| Element | Ionization potential (eV) |
|---|---|
| bismuth | 7.29 |
| molybdenum | 7.09 |